Calculated properties

Calculations on hole carriers in tetragonal lithium nitridotungstate (P42/nmc, No. 137) with r2SCAN with spin–orbit coupling yield a Seebeck coefficient at 900 K (doping 1e+18 per cm³) of 792 μV/K, a Seebeck coefficient at 900 K (doping 1e+19 per cm³) of 594 μV/K, a Seebeck coefficient at 900 K (doping 1e+20 per cm³) of 397 μV/K and a Seebeck coefficient at 900 K (doping 1e+21 per cm³) of 211 μV/K. Calculations on rhombohedral intermetallic Ti3V3Ga2 (R32, No. 155) with r²SCAN yield an electrons per atom (filled shells, Ga 4p) of 2.8 and a band centre from the Fermi level (filled shells, Ga 4p) of -2.67 eV. Experiment gives BaZrO3 (Pm-3m) a volume of 14.73 Å³/atom (diffraction). Calculations on tetragonal BZO (I4/mcm, No. 140) with rigid-ion Morse (force field) (remark: doubtful) yield a volume of 14.8 Å³/atom. Calculations on orthorhombic intermetallic Zr2Zn2Al (Cmmm, No. 65) with r²SCAN yield an elastic constant (C44) of 66.5 GPa, an elastic constant (C55) of 93.7 GPa and an elastic constant (C66) of 90.2 GPa. Calculations on tetragonal intermetallic FePt5Cu4 (P4/mmm, No. 123) with r²SCAN yield a field gradient Vzz (Fe) of 1.41 ×10²¹ V/m² and a field gradient's asymmetry (Fe) of 0.00. Calculations on cubic intermetallic NbMn4Co (F-43m, No. 216) with PET-OMat-S (machine-learned potential) yield a bulk modulus of 219 GPa. In the lab, BaC2 (I4/mmm) shows a formation enthalpy of -18 kcal/mol (298 K). Calculations on tetragonal BaC2 (I4/mmm) with r2SCAN+D3 yield an energy of formation of -0.08 eV/atom. Calculations on BaPdF6 (R-3m) with r²SCAN (remark: has imaginary modes) yield a most imaginary phonon frequency of -50 cm-1, a highest phonon frequency of 642 cm-1 and a highest longitudinal phonon frequency at gamma of 636 cm-1. With r2SCAN+U, we obtain for monoclinic potassium magnesium plutonium oxide (K3MgPu2O9) (Cm, No. 8) a mean Bader charge (K) of 0.85 e, a mean Bader charge (Mg) of 1.78 e, a mean Bader charge (Pu) of 2.70 e and a mean Bader charge (O) of -1.08 e. Calculations on Im-3m Nb(110) on P63/mmc Na3As(0001) with r2SCAN+rVV10 yield a shortest distance across of 2.61 Å and an interface dipole of 2.64 eV. Calculations on monoclinic LaSe2F (Pm, No. 6) with r2SCAN+rVV10 yield an energy above hull of 114 meV/atom, a cohesive energy of 5.06 eV/atom and a density of 5.23 g/cm³. Calculations on monoclinic Ba4SbPCl2 (P2/m, No. 10) with r2SCAN+rVV10 yield a distance to the next valence band of 0.17 eV. Experimentally, unstrained RbF (NaCl structure, Fm-3m) has a band gap of 10.3 eV. With vdW-DF-C09, we obtain for rocksalt rubidium fluoride (-1% uniaxial strain along [001]) a calculated smallest direct gap of 5.893 eV. Calculations on a nitrogen-for-oxygen substitution (N_O) in orthorhombic magnesium selenite (Pnma, No. 62) (site 4c at 0.07 0.25 0.82, in the growth that favours it most) with r2SCAN with HSE06 band edges yield a formation energy with Fermi level in mid gap of 3.27 eV. Calculations on tetragonal KHI2 (I4/mcm, No. 140) (+1.5% biaxial strain in the (001) plane) with r²SCAN yield a volume of 35.6 Å³/atom. Calculations on NbRhGe (F-43m) with r2SCAN with spin–orbit coupling (remark: The undoped crystal's own electrons and holes change the coefficient by 10 μV/K or more up to 10¹⁹ per cm³ at 900 K, and the second set's often at heavier doping and lower temperature too. Those values hang on the gap, and on giving electrons and holes the same relaxation time. HSE06 gives these bands a gap of 1.33 eV) yield a undoped Seebeck coefficient (600 K) of -263 μV/K and a undoped Seebeck coefficient (900 K) of -197 μV/K. With r2SCAN+U, we obtain for rhombohedral MnSnB2O6 (R-3, No. 148) an electron mass (in the ab plane) of 0.52 m_e and an electron mass (along c) of 1.0 m_e. Calculations on Cs6CaSn8 (Pa-3) with HSEsol yield a calculated least direct gap of 2.11 eV, a calculated band gap with spin-orbit coupling of 2.05 eV, a density of 3.82 g/cm³ and an energy above competing phases of 43 meV/atom. Calculations on rhombohedral Gd2H4S (R-3m, No. 166) with r²SCAN yield a bulk over shear modulus of 1.42, a longitudinal sound speed of 5.03 km/s, a transverse sound speed of 3.03 km/s, a mean sound speed of 3.35 km/s, a Debye temperature of 432 K and a minimum lattice thermal conductivity of 1.2 W/(m K). Calculations on rhombohedral intermetallic La4Ag2GaAl (R-3m, No. 166) with r²SCAN yield a colour CIELAB (L*) of 80, a colour CIELAB (a*) of -4, a colour CIELAB (b*) of 1 and a colour CIELAB (C*) of 4. With r2SCAN+U, we obtain for triclinic nickel manganese scandium oxide (Ni3MnSc4O12) (P-1, No. 2) a shear modulus of 84 GPa and a Young's modulus of 222 GPa. Calculations on Mg(0001) (P63/mmc) grown on TmOI(001) (P4/nmm) with r2SCAN+rVV10 yield a shortest distance across of 3.83 Å and an interface dipole of 0.362 eV. Calculations on monoclinic ZrCaGeO5 (C2/c, No. 15) with r²SCAN yield a mean Bader basin volume (Ca) of 12.7 Å³, a mean Bader basin volume (Zr) of 9.9 Å³, a mean Bader basin volume (Ge) of 7.9 Å³ and a mean Bader basin volume (O) of 15.3 Å³. Measurements on BiSBr (Pnma) find an optical gap of 1.96 eV (optical absorption). With G₀W₀@r2SCAN, we obtain for demicheleite-(Br) (bismuth sulfide bromide) (on the r2SCAN+rVV10 structure) a calculated band gap of 2.88 eV. Calculations on SrPdAg4 (F-43m) with r²SCAN yield a states at the Fermi level per eV per atom of its element (Sr 4d) of 0.29, a states at the Fermi level per eV per atom of its element (Pd 4d) of 0.14 and a states at the Fermi level per eV per atom of its element (Ag 4d) of 0.027. Calculations on n-type carriers in monoclinic HgAg2SiSe2S2 (C2, No. 5) with r2SCAN with spin–orbit coupling (remark: The undoped crystal's own electrons and holes change the coefficient by 10 μV/K or more up to 10¹⁸ per cm³ at 900 K, and the second set's often at heavier doping and lower temperature too. Those values hang on the gap, and on giving electrons and holes the same relaxation time. r2SCAN usually makes a gap too narrow. HSE06 gives these bands a gap of 1.25 eV) yield a Seebeck coefficient at 300 K (doping 1e+18 per cm³) of -269 μV/K, a Seebeck coefficient at 300 K (doping 1e+19 per cm³) of -106 μV/K and a Seebeck coefficient at 300 K (doping 1e+20 per cm³) of -31 μV/K. With GGA-PBEsol, we obtain for tetragonal Zn3Cd2S4Se (I-4m2, No. 119) (on the lattice of Mg2Zn3S4Se) a lowest optical phonon at the zone centre (negative if imaginary) of 28.34 cm⁻¹, a mean electronic relative permittivity of 6.560 and a long-wavelength refractive index (mean over directions) of 2.561. Calculations on tetragonal silver cadmium aluminum telluride (AgCd2AlTe4) (I-4, No. 82) with r²SCAN yield an electronic permittivity by r2SCAN of 7.60. Calculations on tetragonal IrSrGe2Si (I4mm, No. 107) with r²SCAN yield a unscreened plasma energy of free electrons of 4.38 eV, a least unscreened plasma energy over polarisations of 4.00 eV, a lowest plasmon of 15.70 eV, a plasmonic quality −ε1/ε2 at 633 nm of 0.63, a sunlight absorbed by an opaque piece of 41 % and a daylight through a 10 nm film of 34 %. With HSE06 with spin–orbit coupling, we obtain for hole carriers in half-Heusler ZrFeTe a Seebeck coefficient at 300 K (doping 1e+18 per cm³) of 655 μV/K, a Seebeck coefficient at 300 K (doping 1e+19 per cm³) of 457 μV/K, a Seebeck coefficient at 300 K (doping 1e+20 per cm³) of 266 μV/K and a Seebeck coefficient at 300 K (doping 1e+21 per cm³) of 102 μV/K. Calculations on cubic titanium vanadium nitride (Ti3VN4) (Pm-3m, No. 221) (at 300 K) with r²SCAN (remark: metallic, and in good metals electrons carry most of the heat; the lattice part leaves out scattering by electrons, so may be too high) yield a lattice thermal conductivity of 56 W/(m K), an isotopically pure lattice thermal conductivity of 62 W/(m K), a lattice thermal conductivity in 100 nm grains of 19 W/(m K), a lattice thermal diffusivity of 17 mm²/s, an isochoric heat capacity of 3.25 MJ/(m³ K) and a heat capacity weighted anharmonic linewidth percent of frequency of 1.2. With r²SCAN, we obtain for Sr3Au2In (P4/mmm) a unscreened plasma energy of free electrons of 4.78 eV, a least unscreened plasma energy over polarisations of 3.80 eV, a lowest plasmon of 9.90 eV, a plasmonic quality −ε1/ε2 at 633 nm of 0.97, a sunlight absorbed by an opaque piece of 35 % and a daylight through a 10 nm film of 54 %.